First-principles data

Crystal & Symmetry & Case & Functional & Remark & Result & experimental value \\
\hline
6H hexagonal perovskite Ta2SrBa3O9 & - & hole-type charge carriers & HSE06 + spin-orbit coupling & The holes are so heavy that they may hop rather than move in bands, which the calculation assumes & Seebeck coefficient at 600 K and a carrier concentration of 1e+18 cm⁻³ 830 μV K⁻¹; Seebeck coefficient at 600 K and a carrier concentration of 1e+19 cm⁻³ 632 μV K⁻¹; Seebeck coefficient at 600 K and a carrier concentration of 1e+20 cm⁻³ 433 μV K⁻¹; Seebeck coefficient at 600 K and a carrier concentration of 1e+21 cm⁻³ 232 μV K⁻¹ & - \\
amorphous SiN1.333 & - & Cu at an interstitial site, arithmetic mean over sites & r2SCAN & the same calculation in HSE06 failed its lab check in oxides; a learned potential made the glass & (1+/2+) thermodynamic transition level above the valence band edge -0.41 eV; (0/1+) thermodynamic transition level above the valence band edge 2.01 eV; (1-/0) thermodynamic transition level above the valence band edge 1.80 eV; (1-/1+) thermodynamic transition level above the valence band edge 1.91 eV & - \\
MgTlRbBr6 & P312 & - & r2SCAN+rVV10 & - & minimum magnesium–bromine bond distance d_min 2.67 Å; minimum thallium–bromine bond distance d_min 2.76 Å; minimum rubidium–bromine bond distance d_min 3.37 Å & - \\
SBr3 & Cm & - & rev-vdW-DF2 & without LO-TO splitting & highest optical phonon frequency at Γ 335 cm⁻¹ & - \\
rhombohedral SmOF & - & interstitial O, growth conditions most conducive to defect formation & r2SCAN with HSE06 band edges & - & defect formation energy of the +2 charge state for EF at the valence band edge 0.57 eV; defect formation energy of the +1 charge state for EF at the valence band edge 1.35 eV; defect formation energy of the 0 charge state for EF at the valence band edge 2.31 eV; defect formation energy of the -1 charge state for EF at the valence band edge 4.70 eV & - \\
Fe5Si & P-3m1 & - & r2SCAN & - & bulk modulus 177 GPa & - \\
IrTeBr & P3m1 & - & PET-MAD-S 1.6+D3(BJ) (machine-learned potential) & - & bulk modulus 40 GPa & - \\
MgHgSe2 & R3m & - & HSE06 + spin-orbit coupling & - & intrinsic a-axis conductivity per unit relaxation time (σa/τ) at T = 600 K 0.00024 ×10¹⁸ per Ω m s; intrinsic a-axis conductivity per unit relaxation time (σa/τ) at T = 900 K 0.012 ×10¹⁸ per Ω m s; intrinsic electrical conductivity in the c direction divided by the relaxation time at 600 K 0.00014 ×10¹⁸ per Ω m s; intrinsic electrical conductivity in the c direction divided by the relaxation time at 900 K 0.0070 ×10¹⁸ per Ω m s & - \\
CuInMo2O8 & C2/c & electrons & r2SCAN + spin-orbit coupling & The undoped crystal's own electrons and holes change the coefficient by 10 μV/K or more up to 10¹⁹ per cm³ at 600 K and up to 10²⁰ at 900 K, and the second set's often at heavier doping and lower temperature too. Those values hang on the gap, and on giving electrons and holes the same relaxation time. r2SCAN usually makes a gap too narrow. HSE06 gives these bands a gap of 1.18 eV & Seebeck coefficient at 900 K and a carrier concentration of 1e+18 cm⁻³ -150 μV K⁻¹; Seebeck coefficient at 900 K and a carrier concentration of 1e+19 cm⁻³ -182 μV K⁻¹; Seebeck coefficient at 900 K and a carrier concentration of 1e+20 cm⁻³ -298 μV K⁻¹; Seebeck coefficient at 900 K and a carrier concentration of 1e+21 cm⁻³ -163 μV K⁻¹ & - \\
Au3RhSr6 & P2_1/c & - & r2SCAN & - & Bader volume averaged over Sr sites 24.2 Å^3; Bader volume averaged over Rh sites 48.2 Å^3; Bader volume averaged over Au sites 50.0 Å^3 & - \\
Mg2HF3 & Amm2 & - & r2SCAN & - & hole mass along the a-axis 0.80 m₀; c-axis hole effective mass 3.6 m₀; mh* (∥ b) 4.3 m₀ & - \\
In2FeSi & P6_3/mmc & - & HSE06 & doubtful: it relaxed to a cell whose proportions differ from the given one's by over 8% & E_form 0.3 eV per atom & - \\
Sn2Pb7 & P-31m & - & PBEsol & - & DOS near EF (about ±0.4 eV) 0.458 states/eV per atom & - \\
LaCuSn3 & I4mm & - & rMS-RPBEl & - & average volume per atom 25 Å3/atom & - \\
HgBaO2 & I4/mcm & - & r2SCAN & - & shear modulus G 19 GPa; Young's modulus (Y) 52 GPa & - \\
CaYAuSi3 & Fmmm & - & r2SCAN & - & Bader volume averaged over Ca sites 13.6 Å^3; Bader volume averaged over Y sites 16.2 Å^3; Bader volume averaged over Au sites 28.6 Å^3; Bader volume averaged over Si sites 21.5 Å^3 & - \\
C40H24CuN6O6 & P-1 & - & r2SCAN+rVV10 & - & μ_Cu 0.63 μB & - \\
Cd2TeS & P-4m2 & - & r2SCAN+rVV10 & - & energy separation between the two highest valence bands 0.00 eV & - \\
(101) Rh2NdB2C surface & I4/mmm & terminated by half a plane of Nd, with Rh beneath & r2SCAN & - & work function φ 2.9 eV & - \\
MoSnO4 & I4_1md & - & r2SCAN & - & Bader volume averaged over Sn sites 9.9 Å^3; Bader volume averaged over Mo sites 10.7 Å^3; Bader volume averaged over O sites 12.5 Å^3 & - \\
BaAg2SiSe2S2 & C2 & - & r2SCAN+rVV10 and r2SCAN & signs depend on the cell's orientation & e34 -0.01 C/m²; e36 -0.15 C/m² & - \\
Sr4(CN2)N2 & Pnma & - & r2SCAN & - & calculated minimum direct band gap 1.65 eV & - \\
WAl6Ca4O16 & I-4 & - & r2SCAN & - & average volume per atom 15 Å3/atom & WAl6Ca4O16 (I-43m): volume = 14.85 Å³/atom (diffraction) \\
IrV & Cmcm & - & r2SCAN & - & bulk modulus 294 GPa & - \\